Task: estimate the RPBE result for blue gold (AuIn<sub>2</sub>) (+3% biaxial strain in the (111) plane).
Answer: computed energy gap 0.00 eV
Experimentally, unstrained AuIn2 (Fm-3m) has a band gap of 0 eV (a metal, no gap).

Task: estimate the HSE result for LiNiMn<sub>2</sub>F<sub>7</sub> in P-1.
Answer: largest site-resolved magnetic moment 4.23 μ_B, magnetic polarization J 0.70 T and energetic preference for ferromagnetism over the lowest-lying alternative ordering -18 meV per magnetic atom